Measurements on the interface of Ge with GaP find a valence band offset of 0.8 eV (in size, photoemission) and a conduction band offset of 0.77 eV (in size, (110) face, amorphous Ge on GaP(110), photoemission). Within r2SCAN+rVV10 with HSE06 band edges, F-43m GaP(110) on Fd-3m Ge(110) is found to have a valence offset (film less substrate) of -1.11 eV and a conduction offset (film less substrate) of 0.43 eV.
Within r2SCAN+rVV10, trigonal Sc2S3 [P-3m1, no. 164] (at 600 K) is found to have a cubic forces at classical thermal displacements percent of harmonic of 26, a four phonon percent of heat carrying phonons scattering of 10 and a tunnelling percent of conductivity of 4.
tetragonal Sc3Pd4In [P4/mmm, no. 123] was studied in DFT-r2SCAN, where its formation energy equals -0.88 eV per atom.
Conduction electrons in trigonal AgAsSeO6 [P312, no. 149] was studied in r2SCAN + SOC (remark: The undoped crystal's own electrons and holes change the coefficient by 10 μV/K or more up to 10¹⁹ per cm³ at 900 K, and the second set's often at heavier doping and lower temperature too. Those values hang on the gap, and on giving electrons and holes the same relaxation time. r2SCAN usually makes a gap too narrow. HSE06 gives these bands a gap of 1.97 eV), where its highest power factor over relaxation time (300 K) equals 2.6 ×10¹⁰ W/(m K² s), its highest power factor over relaxation time (600 K) equals 7.1 ×10¹⁰ W/(m K² s) and its highest power factor over relaxation time (900 K) equals 13 ×10¹⁰ W/(m K² s).
Within DFT-r2SCAN, ZrRhAuZn [I-4m2] is found to have a volume of 16.3 Å³ per atom.
orthorhombic ZnIn2SnO6 [Ibca, no. 73] was studied in DFT-r2SCAN, where its shear modulus equals 65 GPa and its Young's modulus equals 173 GPa.
Sc in place of Al or Ga at the interface of Al0.25Ga0.75As on GaAs(001) (1.56×10¹⁴ per cm²) was studied in DFT-HSE06, where its segregation energy (from the interior of GaAs) equals -0.05 eV, its segregation energy (from the interior of Al0.25Ga0.75As) equals 0.01 eV, its partition energy (inside Al0.25Ga0.75As less inside GaAs) equals -0.06 eV and its shift of the band offsets (Al0.25Ga0.75As less GaAs) equals 0.00 eV.
rhombohedral Fe2ScTiO6 [R3, no. 146] was studied in r2SCAN+U, where its effective density of valence states at 300 K equals 2.1e+21 per cm³, its distance to the next valence band of its spin equals 1.77 eV and its distance to the valence top of the other spin equals 1.23 eV.
monoclinic SrGe2F6 [C2/c, no. 15] was studied in DFT-r2SCAN, where its quadrupole coupling size (Ge) equals 87.9 MHz and its highest NQR line (Ge) equals 14.5 MHz.
tetragonal CaHBr [P4/nmm, no. 129] (at 300 K) was studied in r2SCAN+rVV10, where its median free path (heat carriers) equals 17 nm, its median speed (heat carriers) equals 2.5 km/s and its median lifetime (heat carriers) equals 6.6 ps.
Within DFT-r2SCAN, SrNbO3 [I4/mcm] is found to have a states at the Fermi level per eV per atom of its element (Sr 4d) of 0.043, a states at the Fermi level per eV per atom of its element (Nb 4d) of 1.00 and a states at the Fermi level per eV per atom of its element (O 2p) of 0.056.
Within DFT-r2SCAN, monoclinic Pd2Cu4Au3 [C2/m, no. 12] is found to have an elastic constant (C11) of 216 GPa, an elastic constant (C12) of 155 GPa, an elastic constant (C13) of 121 GPa, an elastic constant (C22) of 209 GPa, an elastic constant (C23) of 133 GPa and an elastic constant (C33) of 235 GPa.
Within DFT-r2SCAN, orthorhombic Au8Sn [Immm, no. 71] is found to have an absorption of a small sphere in water (400 to 700 nm) of 27 μm²/μm³ and an absorption of a small sphere in water (700 to 1350 nm) of 1.9 μm²/μm³.
Within PBE+D3, hexagonal IrSi3 [P6_3mc, no. 186] is found to have a formation energy of 0.03 eV per atom.
Within r2SCAN+rVV10, monoclinic MgUI6 [C2/c, no. 15] is found to have a mean Bader charge (Mg) of 1.68 e, a mean Bader charge (U) of 1.99 e and a mean Bader charge (I) of -0.61 e.
tetragonal PdAu [I4_1/amd, no. 141] was studied in DFT-r2SCAN, where its formation energy equals -0.11 eV per atom.
orthorhombic K2UW2O10 [Pnma, no. 62] was studied in DFT-r2SCAN, where its theoretical band gap equals 2.47 eV.
SiGe3O8 [P-4] (+2.4% biaxial strain in the (001) plane, other dimensions held) was studied in DFT-PBEsol, where its lowest optical phonon at the zone centre (negative if imaginary) equals 39.22 cm⁻¹.
Within DFT-r2SCAN, CuAuZnAl [F-43m] is found to have an absorption of a small sphere in water (400 to 700 nm) of 12 μm²/μm³ and an absorption of a small sphere in water (700 to 1350 nm) of 5.2 μm²/μm³.
Within DFT-HSE06, the trigonal MgZn2P2 (11-20) surface [P-3m1, no. 164] (7.8 Å film) is found to have a mean distance to the nearest neighbour of 2.437 Å, a distance between the film's outermost nuclei of 6.171 Å and a shortest distance between two atoms of 2.372 Å.
trigonal BaPtSO6 [P312, no. 149] was studied in MS1, where its theoretical band gap equals 2.54 eV.
Within r2SCAN+rVV10, Ba2Ca2P2O [I4/mmm] (at 300 K) is found to have a cubic forces at classical thermal displacements percent of harmonic of 16, a four phonon percent of heat carrying phonons scattering of 9 and a tunnelling percent of conductivity of 4.
Within PET-OMat-S (machine-learned potential), tetragonal ZrTiAg [I4mm, no. 107] (remark: without LO-TO splitting) is found to have a highest zone-center phonon of 247 cm⁻¹.
Experimentally, Fe2NiGa (F-43m) has a saturation moment per atom of 1.222 μB (inverse Heusler, Hg2CuTi type, SQUID magnetometry). Within DFT-r2SCAN, Fe2NiGa inverse Heusler alloy is found to have a magnetisation of 1.32 T and a spin polarisation at Fermi level of -11 %.